## VCrIr6 intermetallic (Fm-3m, cubic)
PBEsol results
volume: 14 Å³/atom

## potassium fluoride (Fm-3m, cubic)
PBEsol results
volume: 19 Å³/atom
lab value: volume = 19.11 Å³/atom (diffraction)